Computed values

formula & space group & system & experiment & functional & remark & result \\
\hline
LaCuAuGa2 & I-4m2 & - & - & vdW-DF3-opt2 & - & density of states N(E) averaged over approximately E$_{F}$ ± 0.4 eV 0.577 states/eV per atom \\
Nb2RuPt3 & R-3m & - & - & TASK & - & density of states N(E) averaged over approximately E$_{F}$ ± 0.4 eV 1.095 states/eV per atom \\
Mg7Sb & P-6m2 & neutral Mg vacancy (site 1 of 3), 48-atom cell & - & DFT-HSE06 & doubtful & density of states N(E) averaged over approximately E$_{F}$ ± 0.4 eV 0.352 states/eV per atom \\
Fe9Mo3Co2 & Amm2 & - & - & DFT-PBEsol & - & density of states N(E) averaged over approximately E$_{F}$ ± 0.4 eV 1.074 states/eV per atom; spin polarization ratio near the Fermi energy -16.23 %; maximum atom-resolved spin moment 2.487 Bohr magnetons \\
monoclinic ordered Ba$_{2}$Zn$_{0.5}$Cd$_{0.5}$ & P2/m & - & - & DFT-r2SCAN & - & density of states N(E) averaged over approximately E$_{F}$ ± 0.4 eV 0.949 states/eV per atom; max. Γ phonon freq. (computed cell) 93.54 cm-1; energy of mixing ΔE$_{mix}$ (reference states: Ba$_{2}$Zn and Ba$_{2}$Cd, both in space group I4/mmm) 6.080 meV atom⁻¹ \\
MgHfAl2 & P4/mmm & neutral Mg-on-Hf antisite, 32-atom cell & - & r²SCAN+rVV10+SOC & - & density of states N(E) averaged over approximately E$_{F}$ ± 0.4 eV 0.319 states/eV per atom \\
tetragonal AlMn & P4/mmm & under biaxial strain of -1.2% in the (001) plane & unstrained AlMn (τ, P4/mmm): ordered moment = 1.94 μB (for Mn) & DFT-PBEsol & not the ground state & density of states N(E) averaged over approximately E$_{F}$ ± 0.4 eV 1.338 states/eV per atom; maximum atom-resolved spin moment 1.585 Bohr magnetons; energy difference ΔE with respect to the unstrained lattice 1.948 meV atom⁻¹; ⟨σ$_{∥}$⟩ (tension positive) -2.149 GPa \\
triclinic Ti$_{5}$V$_{3}$O$_{16}$ & P1 & - & - & WC & - & density of states N(E) averaged over approximately E$_{F}$ ± 0.4 eV 0.253 states/eV per atom; spin polarization ratio near the Fermi energy 94.07 %; maximum atom-resolved spin moment 0.976 Bohr magnetons \\
rhombohedral PdNi$_{5}$Te$_{6}$Se$_{2}$ & R3m & - & - & DFT-PBEsol & - & density of states N(E) averaged over approximately E$_{F}$ ± 0.4 eV 0.599 states/eV per atom; energy of mixing ΔE$_{mix}$ (reference states: PdNi$_{5}$Se$_{8}$ and PdNi$_{5}$Te$_{8}$, both in space group F$\bar{4}$3m) 12.11 meV atom⁻¹ \\
trigonal EuMg$_{2}$Sb$_{2}$ & P$\bar{3}$m1 & neutral point defect $\mathrm{V_{Mg}}$, 30-atom supercell & - & DFT-HSE06 & - & density of states N(E) averaged over approximately E$_{F}$ ± 0.4 eV 0.315 states/eV per atom; spin polarization ratio near the Fermi energy 48.98 %; total spin magnetic moment of the cell 40.43 Bohr magnetons; maximum atom-resolved spin moment 6.926 Bohr magnetons \\
Zr4AuN3 & P63/mmc & - & - & DFT-r2SCAN & - & density of states N(E) averaged over approximately E$_{F}$ ± 0.4 eV 0.396 states/eV per atom \\
monoclinic MnCoPtNi$_{6}$ & Cm & - & - & DFT-PBEsol & - & density of states N(E) averaged over approximately E$_{F}$ ± 0.4 eV 1.389 states/eV per atom; spin polarization ratio near the Fermi energy -34.11 %; maximum atom-resolved spin moment 3.093 Bohr magnetons; energy of mixing ΔE$_{mix}$ (reference states: Co$_{2}$PtNi$_{6}$ and Mn$_{2}$PtNi$_{6}$, both in space group C2/m) 4.611 meV atom⁻¹ \\
tetragonal TiPd$_{14}$Sn & P4/mmm & neutral point defect $\mathrm{V_{Pd}}$ (site 4 of 5), 32-atom supercell & - & DFT-HSE06 & - & density of states N(E) averaged over approximately E$_{F}$ ± 0.4 eV 0.584 states/eV per atom \\
tetragonal SrNiGe$_{3}$ & I4mm & - & - & SG4 & - & density of states N(E) averaged over approximately E$_{F}$ ± 0.4 eV 0.339 states/eV per atom \\
IrGa4Al & I4/mcm & -1.2% biaxial strain in the (001) plane & - & r²SCAN+rVV10 & doubtful: the average over energy may be far from the value at the Fermi level itself, and can even change the other way & density of states N(E) averaged over approximately E$_{F}$ ± 0.4 eV 0.355 states/eV per atom \\
HfFeIr2CoNiGa2 & I212121 & - & - & DFT-r2SCAN & - & density of states N(E) averaged over approximately E$_{F}$ ± 0.4 eV 0.452 states/eV per atom; spin polarization ratio near the Fermi energy -6.55 %; maximum atom-resolved spin moment 2.961 Bohr magnetons \\
L12 Fe$_{3}$Ge & - & - & ordered moment = 2.2 μB (for Fe, magnetization and Mossbauer spectroscopy) & r²SCAN+rVV10 & - & density of states N(E) averaged over approximately E$_{F}$ ± 0.4 eV 0.453 states/eV per atom; spin polarization ratio near the Fermi energy -3.53 %; maximum atom-resolved spin moment 2.728 Bohr magnetons \\
orthorhombic ordered W$_{0.625}$Mo$_{0.375}$ & Pmm2 & - & - & DFT-HSE06 & - & density of states N(E) averaged over approximately E$_{F}$ ± 0.4 eV 0.371 states/eV per atom \\
Y2Pd9Te & P4/mmm & - & - & r²SCAN+SOC & - & density of states N(E) averaged over approximately E$_{F}$ ± 0.4 eV 0.477 states/eV per atom \\
orthorhombic V$_{3}$Ir$_{5}$ & Amm2 & point defect $\mathrm{Pd_{Ir}}$ (site 2 of 3), 1 of 20 replaced & - & DFT-HSE06 & - & density of states N(E) averaged over approximately E$_{F}$ ± 0.4 eV 0.546 states/eV per atom \\
trigonal TaW$_{2}$MoP$_{4}$ & P3m1 & point defect $\mathrm{S_{P}}$ (next to 3 Mo and 3 W), 1 of 16 replaced & - & HISS & - & density of states N(E) averaged over approximately E$_{F}$ ± 0.4 eV 0.317 states/eV per atom \\
tetragonal AmOBr & P4/nmm & - & - & DFT-PBEsol & doubtful & density of states N(E) averaged over approximately E$_{F}$ ± 0.4 eV 1.458 states/eV per atom; spin polarization ratio near the Fermi energy 100 % \\
rock-salt ZrN & Fm-3m & - & - & DFT (LDA) & - & density of states N(E) averaged over approximately E$_{F}$ ± 0.4 eV 0.317 states/eV per atom \\
orthorhombic Be$_{8}$Ta$_{3}$Ti & Fmmm & - & - & DFT-PBEsol & - & density of states N(E) averaged over approximately E$_{F}$ ± 0.4 eV 0.378 states/eV per atom; shear modulus (VRH average) 143.5 GPa; isotropic Young's modulus in the Voigt–Reuss–Hill (VRH) scheme 333.9 GPa; isotropic Poisson ratio (VRH) 0.163; v$_{L}$ (polycrystal) 6.605 km/s; polycrystalline transverse sound velocity 4.190 km/s \\
orthorhombic NiIn$_{5}$ & Pmma & - & - & DFT-PBEsol & - & density of states N(E) averaged over approximately E$_{F}$ ± 0.4 eV 0.416 states/eV per atom \\
L12 Pt3Ag & Pm-3m & - & - & DFT-r2SCAN & - & density of states N(E) averaged over approximately E$_{F}$ ± 0.4 eV 0.816 states/eV per atom \\
monoclinic Sr$_{2}$Mg$_{4}$CuAu & C2/m & m/n superlattice, m = 2, n = 2 & - & BEEF-vdW & - & density of states N(E) averaged over approximately E$_{F}$ ± 0.4 eV 0.563 states/eV per atom \\
rhombohedral ordered Zr$_{0.5}$Ti$_{0.5}$F$_{3}$ & R$\bar{3}$m & point defect $\mathrm{Hf_{Zr}}$, 1 of 4 replaced & - & DFT-r2SCAN & doubtful: the cell isn't fully relaxed & density of states N(E) averaged over approximately E$_{F}$ ± 0.4 eV 0.394 states/eV per atom; total spin magnetic moment of the cell 0.000 Bohr magnetons; maximum atom-resolved spin moment 1.401 Bohr magnetons \\
monoclinic Ti$_{7}$CN$_{6}$ & C2/m & neutral point defect $\mathrm{V_{Ti}}$ (site 4 of 4), 42-atom supercell & - & DFT-r2SCAN & - & density of states N(E) averaged over approximately E$_{F}$ ± 0.4 eV 0.330 states/eV per atom \\
trigonal TiNbCoNiCu$_{2}$ & P3m1 & m/n superlattice, m = 1, n = 1 & - & SCAN & - & density of states N(E) averaged over approximately E$_{F}$ ± 0.4 eV 0.786 states/eV per atom \\
cubic MgCoNiIn & F$\bar{4}$3m & - & - & DFT (LDA) & - & density of states N(E) averaged over approximately E$_{F}$ ± 0.4 eV 0.626 states/eV per atom; maximum atom-resolved spin moment 0.000 Bohr magnetons \\
full-Heusler Co$_{2}$FeSi & - & point defect $\mathrm{Ge_{Si}}$, 1 of 8 replaced & - & DFT-PBEsol & - & density of states N(E) averaged over approximately E$_{F}$ ± 0.4 eV 1.073 states/eV per atom; spin polarization ratio near the Fermi energy -66.41 %; total spin magnetic moment of the cell 43.16 Bohr magnetons; maximum atom-resolved spin moment 2.737 Bohr magnetons \\